First-principles data

Pt1 S1 [P42/mmc, tetragonal]; PET-MAD-S 1.6 (machine-learned potential); volume: 18.6 Å³ per atom [measured: volume = 18.36 Å³/atom (diffraction)]